orthorhombic Al2Cu4NiTi (space group Pmmm) (under biaxial strain of +2% in the (010) plane) was studied in SevenNet-0 (machine-learned potential) (remark: doubtful: it relaxed to a cell whose proportions differ from the given one's by over 8%), where its V/N equals 13.1 Å³/atom. Rhenium on the silicon site in cubic perovskite O3SiSr (1-in-8 replacement) was studied in DFT-HSE06, where its calculated widest gap in the density of states around EF equals 3.156 eV, its calculated electronic gap between occupied and empty levels equals 3.156 eV, its total magnetization of the cell equals 3 μ_B and its largest atomic spin magnetic moment equals 2.416 μ_B. Electrons in hexagonal SSe3W2 (space group P-6m2) was studied in r2SCAN with spin–orbit coupling (remark: The undoped crystal's own electrons and holes change the coefficient by 10 μV/K or more up to 10¹⁸ per cm³ at 600 K and up to 10¹⁹ at 900 K, and the second set's often at heavier doping and lower temperature too. Those values hang on the gap, and on giving electrons and holes the same relaxation time. r2SCAN usually makes a gap too narrow. HSE06 gives these bands a gap of 0.77 eV), where its peak thermoelectric power factor per relaxation time at 300 K equals 4.2 ×10¹⁰ W/(m K² s), its peak thermoelectric power factor per relaxation time at 600 K equals 8.2 ×10¹⁰ W/(m K² s) and its peak thermoelectric power factor per relaxation time at 900 K equals 14 ×10¹⁰ W/(m K² s). Within DFT-r2SCAN, tetragonal GeMg2Sc (space group P4/mmm) is found to have an average Bader volume of Sc of 13.8 Å3, an average Bader volume of Mg of 10.1 Å3 and an average Bader volume of Ge of 38.7 Å3. tetragonal Mg3S4Se2Zn3 (space group P4mm) was studied in DFT-r2SCAN, where its V/N equals 17.9 Å³/atom. rhombohedral La2Rh9Y (space group R-3m) was studied in DFT-r2SCAN, where its maximum ρλ over the transport axes equals 14.3 ×10⁻¹⁶ Ω m². orthorhombic tridymite (SiO2) (space group C2221) (at 4.5 GPa) was studied in RS-DDH, where its calculated minimum direct energy gap equals 10.24 eV. In the lab, SiO2 (P42/mnm) at ambient pressure shows an optical gap of 8.75 eV (single crystal, 290 K, optical absorption threshold). Within DFT-r2SCAN, orthorhombic Sr2GaCmO5 (space group Fmmm) is found to have a VB1–VB2 splitting in the spin channel of the VBM of 0.10 eV. Within SevenNet-l3i5 (machine-learned potential), rhombohedral Al4As3GaP2 (space group R3m) (remark: without LO-TO splitting) is found to have a highest optical phonon frequency at Γ of 402 cm^-1. A (010) film of Ca2PbSnO6 (about 12 Å thick (on the ordered crystal's own axes)) was studied in vdW-DF2, where its electron affinity equals 5.49 eV. orthorhombic Al8Ba3Mg3 (space group Immm) was studied in DFT-r2SCAN, where its bulk elastic modulus equals 44 GPa. Within DFT-r2SCAN, hexagonal CoGa2Nb6 (space group P-62m) is found to have a real dielectric function ε1(633 nm) of 2.3 and an imaginary part of the dielectric function at 633 nm of 27. tetragonal Co2FePt (space group P4/mmm) was studied in DFT-HSE06, where its frequency of the lowest Γ-point optical mode (negative values denote imaginary frequencies) equals 151.3 cm^-1. Within DFT-r2SCAN, orthorhombic Be2K2O15Si6 (space group Cmc21) (remark: signs depend on the cell's orientation) is found to have an e15 coefficient of 0.02 C/m², an e24 coefficient of 0.22 C/m², an e31 coefficient of -0.01 C/m², an e32 coefficient of 0.06 C/m² and an e33 coefficient of -0.10 C/m². Within optB86b-vdW, spinel Cr2HgSe4 is found to have an enthalpy of formation of -0.42 eV atom⁻¹. Within r2SCAN+rVV10, Ga(010) on top of In2O3(110) (bixbyite structure) (remark: this method failed its lab check) is found to have an ideal work of separation (W_sep) of 1.66 J/m^2, an adhesion energy Wad (capped at twice the metal's surface energy) of 1.66 J/m^2 and a contact angle (CA) of 75 deg. tetragonal Pt4Sc5Zr (space group P4/mmm) was studied in DFT-r2SCAN, where its rigidity modulus equals 45.0 GPa, its Young's modulus of elasticity equals 120 GPa, its Poisson coefficient equals 0.33, its ρ equals 9.63 g/cm^3, its bulk modulus (K) equals 118 GPa and its universal anisotropy equals 0.26. Within DFT-r2SCAN, MgGa2O4 (space group R3m) is found to have a valence-band hole effective mass within the ab plane of 4.4 m0 and a hole mass parallel to the c-axis of 4.0 m0. trigonal CuIn3Y2 (space group P3m1) was studied in DFT-r2SCAN, where its reflectivity (450 nm) equals 51 %, its reflectivity (550 nm) equals 53 %, its reflectivity (633 nm) equals 58 % and its reflectivity (650 nm) equals 58 %. K3LuSi2O7 (space group P63/mmc) was studied in DFT-r2SCAN (remark: has imaginary modes), where its lowest phonon frequency ω_min (imaginary shown as negative) equals -34 cm^-1, its maximum phonon frequency equals 1103 cm^-1 and its highest long-wavelength LO phonon frequency ωLO equals 1103 cm^-1. Within DFT-r2SCAN, monoclinic F5MgSb (space group P21/c) is found to have an unsigned quadrupole coupling constant (QCC) of Sb of 308 MHz and a frequency of the uppermost Sb NQR line of 92.4 MHz. Within r2SCAN+rVV10, triclinic C7H5BrN2S (space group P-1) is found to have an average Bader volume of C of 10.8 Å3, an average Bader volume of H of 6.3 Å3, an average Bader volume of N of 13.3 Å3, an average Bader volume of S of 24.8 Å3 and an average Bader volume of Br of 37.2 Å3. Within r2SCAN+rVV10, monoclinic Np2Se6Tl3V (space group C2/m) is found to have an orbital-resolved DOS at EF for Tl 6s (eV⁻¹ per Tl atom) of 0.005, an orbital-resolved DOS at EF for Tl 6p (eV⁻¹ per Tl atom) of 0.014, an orbital-resolved DOS at EF for Np 6d (eV⁻¹ per Np atom) of 0.039, an orbital-resolved DOS at EF for Np 5f (eV⁻¹ per Np atom) of 0.63, an orbital-resolved DOS at EF for V 3d (eV⁻¹ per V atom) of 0.43 and an orbital-resolved DOS at EF for Se 4p (eV⁻¹ per Se atom) of 0.060. monoclinic AgCrGe2 (space group P21) was studied in DFT-r2SCAN, where its enthalpy of formation equals 0.25 eV atom⁻¹. Within r2SCAN with HSE06 band edges, interstitial Pb in Pb6B10O21 (space group P-1) (in the growth that favours it most) is found to have a charge-state +4 formation energy (EF at the VB maximum) of -1.34 eV, a charge-state +3 formation energy (EF at the VB maximum) of -1.56 eV, a charge-state +2 formation energy (EF at the VB maximum) of -1.75 eV, a charge-state +1 formation energy (EF at the VB maximum) of 0.64 eV, a charge-state 0 formation energy (EF at the VB maximum) of 3.10 eV and a charge-state -1 formation energy (EF at the VB maximum) of 6.11 eV. Within r2SCAN+rVV10, orthorhombic AsCdNa (space group Pnma) is found to have a ρ of 5.23 g/cm^3 and an atomization energy per atom of 2.34 eV atom⁻¹. Within DFT-r2SCAN, rhombohedral Fe9HfTa2 (space group R-3m) is found to have an average Bader charge of Hf of 1.63 e, an average Bader charge of Ta of 0.90 e and an average Bader charge of Fe of -0.38 e. Within r2SCAN with spin–orbit coupling, triclinic C8H12ClCu (space group P-1) is found to have a r²SCAN bandgap including SOC of 3.86 eV. Within r2SCAN+rVV10, monoclinic GeMgO3 (space group P21/m) (T/K = 600) is found to have an upper cut-off frequency enclosing 50% of the integrated spectral thermal conductivity κ(ω) for 100 nm grains of 124 cm^-1 and an upper cut-off frequency enclosing 90% of the integrated spectral thermal conductivity κ(ω) for 100 nm grains of 327 cm^-1. Hf2Fe5AlB2 (space group P4/mbm) was studied in DFT-r2SCAN, where its orbital-resolved DOS at EF for Hf 5d (eV⁻¹ per Hf atom) equals 0.19, its orbital-resolved DOS at EF for Fe 3d (eV⁻¹ per Fe atom) equals 1.04, its orbital-resolved DOS at EF for Al 3p (eV⁻¹ per Al atom) equals 0.084 and its orbital-resolved DOS at EF for B 2p (eV⁻¹ per B atom) equals 0.080. Li3FeV(PO4)2(OH)2 (space group P1) was studied in DFT-HSE06, where its calculated minimum direct band gap equals 2.18 eV. Within TM, lead on the indium site in rhombohedral Ag2Cl6InNa (space group R3) (1-in-4 replacement) (remark: doubtful) is found to have a total magnetization of the cell of 0.495 μ_B and a largest atomic spin magnetic moment of 0.051 μ_B.